Calculations on Ca2Si in P4/n, tetragonal with r2SCAN+rVV10 yield an elastic shear modulus of 23 GPa and a Young's modulus E of 57 GPa. Calculations on Ti3TlN in Cmcm with r²SCAN yield an elastic shear modulus of 75 GPa and a Young's modulus E of 192 GPa. With r2SCAN+rVV10, we obtain for SeSi in Cmc21, orthorhombic an elastic shear modulus of 21 GPa and a Young's modulus E of 51 GPa. With r²SCAN, we obtain for AgPt2Zn6 in C2/m, monoclinic an elastic shear modulus of 38.7 GPa, a Young's modulus E of 106 GPa, a ν of 0.37, a ρ_calc of 11.4 g/cc, a bulk modulus of elasticity of 138 GPa and a universal anisotropy index (5G_V/GR + KV/KR − 6) of 1.9. With r²SCAN, we obtain for AgLaO in P4/nmm, tetragonal an elastic shear modulus of 22.2 GPa, a Young's modulus E of 59.7 GPa, a ν of 0.34, a ρ_calc of 6.80 g/cc, a bulk modulus of elasticity of 62.4 GPa and a universal anisotropy index (5G_V/GR + KV/KR − 6) of 1.9. With r²SCAN, we obtain for B2C2Ti3 in R-3m, rhombohedral an elastic shear modulus of 223 GPa and a Young's modulus E of 519 GPa. Calculations on Hf2IrRh in Cmcm, orthorhombic with r²SCAN yield an elastic shear modulus of 70.6 GPa, a Young's modulus E of 189 GPa, a ν of 0.34, a ρ_calc of 15.2 g/cc, a bulk modulus of elasticity of 199 GPa and a universal anisotropy index (5G_V/GR + KV/KR − 6) of 0.65. Calculations on TaOs in Pmma with r²SCAN yield an elastic shear modulus of 111 GPa and a Young's modulus E of 298 GPa. Calculations on Sr3CaRh8 in R3m with r²SCAN yield an elastic shear modulus of 40.5 GPa, a Young's modulus E of 109 GPa, a ν of 0.35, a ρ_calc of 8.37 g/cc, a bulk modulus of elasticity of 122 GPa and a universal anisotropy index (5G_V/GR + KV/KR − 6) of 0.04. Calculations on Ti2Te3 in R-3 with r2SCAN+rVV10 yield an elastic shear modulus of 40.6 GPa, a Young's modulus E of 96.7 GPa, a ν of 0.19, a ρ_calc of 6.32 g/cc, a bulk modulus of elasticity of 52.2 GPa and a universal anisotropy index (5G_V/GR + KV/KR − 6) of 0.43. With r²SCAN, we obtain for GeO8Zr3 in I-42m, tetragonal an elastic shear modulus of 65 GPa and a Young's modulus E of 177 GPa. With r²SCAN, we obtain for C5TaTi5 in C2/m, monoclinic an elastic shear modulus of 173 GPa and a Young's modulus E of 418 GPa. Calculations on C2OZr6 in Pnnm, orthorhombic with r²SCAN yield an elastic shear modulus of 71 GPa and a Young's modulus E of 184 GPa. Calculations on CaIn3Pd in I4mm, tetragonal with r²SCAN yield an elastic shear modulus of 17.2 GPa, a Young's modulus E of 47.1 GPa, a ν of 0.37, a ρ_calc of 6.65 g/cc, a bulk modulus of elasticity of 58.8 GPa and a universal anisotropy index (5G_V/GR + KV/KR − 6) of 0.54. With r²SCAN, we obtain for Rb3BiS3 in P213 an elastic shear modulus of 8 GPa and a Young's modulus E of 20 GPa. With r²SCAN, we obtain for KLiBeO2 in C2/c an elastic shear modulus of 53 GPa and a Young's modulus E of 133 GPa. Calculations on AlCu4Ge3Y2 in P-4m2, tetragonal with r²SCAN yield an elastic shear modulus of 57.5 GPa, a Young's modulus E of 147 GPa, a ν of 0.28, a ρ_calc of 6.77 g/cc, a bulk modulus of elasticity of 111 GPa and a universal anisotropy index (5G_V/GR + KV/KR − 6) of 0.44. With r²SCAN, we obtain for B6F2O11Sr3 in P21, monoclinic an elastic shear modulus of 49.0 GPa, a Young's modulus E of 125 GPa, a ν of 0.27, a ρ_calc of 3.71 g/cc, a bulk modulus of elasticity of 87.5 GPa and a universal anisotropy index (5G_V/GR + KV/KR − 6) of 1.9. Calculations on AuCa2Ni in Pmma, orthorhombic with r²SCAN yield an elastic shear modulus of 20 GPa and a Young's modulus E of 53 GPa. With r²SCAN, we obtain for Al2B28Mg in Cm, monoclinic an elastic shear modulus of 178 GPa, a Young's modulus E of 406 GPa, a ν of 0.14, a ρ_calc of 2.61 g/cc, a bulk modulus of elasticity of 187 GPa and a universal anisotropy index (5G_V/GR + KV/KR − 6) of 0.47. Experimentally, Mg0.5AlB14 (alloy, MgAlB14 type, orthorhombic, Imma) has a density of 2.6 g/cm³. Calculations on Co8Sc3Sn in P3m1, trigonal (non-spin-polarized) with r²SCAN yield an elastic shear modulus of 72.3 GPa and a Young's modulus E of 192 GPa. Calculations on AlCrO6W in P-31c, trigonal with r2SCAN+U yield an elastic shear modulus of 126 GPa, a Young's modulus E of 316 GPa, a ν of 0.25, a ρ_calc of 6.66 g/cc, a bulk modulus of elasticity of 207 GPa and a universal anisotropy index (5G_V/GR + KV/KR − 6) of 0.16. With r²SCAN, we obtain for TiW3Re4 in Im-3m an elastic shear modulus of 165 GPa and a Young's modulus E of 425 GPa. With r²SCAN, we obtain for Ta4NiPt in P4/mcc an elastic shear modulus of 105 GPa, a Young's modulus E of 275 GPa, a ν of 0.31, a ρ_calc of 16.4 g/cc, a bulk modulus of elasticity of 240 GPa and a universal anisotropy index (5G_V/GR + KV/KR − 6) of 0.24. With r²SCAN, we obtain for InO4Ta in Pnc2, orthorhombic an elastic shear modulus of 72.1 GPa, a Young's modulus E of 191 GPa, a ν of 0.32, a ρ_calc of 8.23 g/cc, a bulk modulus of elasticity of 181 GPa and a universal anisotropy index (5G_V/GR + KV/KR − 6) of 0.29. Experimentally, InO4Ta (P2/c) has a bulk modulus of 179 GPa (powder, X-ray diffraction under pressure). With r2SCAN+rVV10, we obtain for Ca4NTe2 in I4/mmm, tetragonal an elastic shear modulus of 24.7 GPa, a Young's modulus E of 63.4 GPa, a ν of 0.28, a ρ_calc of 3.98 g/cc, a bulk modulus of elasticity of 48.1 GPa and a universal anisotropy index (5G_V/GR + KV/KR − 6) of 0.65. With r²SCAN, we obtain for Al4Ca3Si2 in P-62m, hexagonal an elastic shear modulus of 40.0 GPa, a Young's modulus E of 98.9 GPa, a ν of 0.24, a ρ_calc of 2.51 g/cc, a bulk modulus of elasticity of 62.6 GPa and a universal anisotropy index (5G_V/GR + KV/KR − 6) of 0.43. With r²SCAN, we obtain for La5Mg8Sn8 in C2/m, monoclinic an elastic shear modulus of 35.1 GPa, a Young's modulus E of 85.9 GPa, a ν of 0.22, a ρ_calc of 5.13 g/cc, a bulk modulus of elasticity of 51.8 GPa and a universal anisotropy index (5G_V/GR + KV/KR − 6) of 0.29. Calculations on CuFeSn4Sr2 in Amm2, orthorhombic with r²SCAN yield an elastic shear modulus of 28.7 GPa, a Young's modulus E of 73.0 GPa, a ν of 0.27, a ρ_calc of 6.18 g/cc, a bulk modulus of elasticity of 51.6 GPa and a universal anisotropy index (5G_V/GR + KV/KR − 6) of 0.31. Calculations on MgPd8Te2 in C2/m with r²SCAN yield an elastic shear modulus of 30.6 GPa, a Young's modulus E of 83.9 GPa, a ν of 0.37, a ρ_calc of 10.1 g/cc, a bulk modulus of elasticity of 97.6 GPa and a universal anisotropy index (5G_V/GR + KV/KR − 6) of 1.6. Calculations on NiPdTa in Cmcm, orthorhombic with r²SCAN yield an elastic shear modulus of 67.6 GPa, a Young's modulus E of 184 GPa, a ν of 0.36, a ρ_calc of 13.6 g/cc, a bulk modulus of elasticity of 221 GPa and a universal anisotropy index (5G_V/GR + KV/KR − 6) of 1.6. With r²SCAN, we obtain for Heusler LiNi2Sn an elastic shear modulus of 30.3 GPa, a Young's modulus E of 84.0 GPa, a ν of 0.39, a ρ_calc of 7.69 g/cc, a bulk modulus of elasticity of 124 GPa and a universal anisotropy index (5G_V/GR + KV/KR − 6) of 16.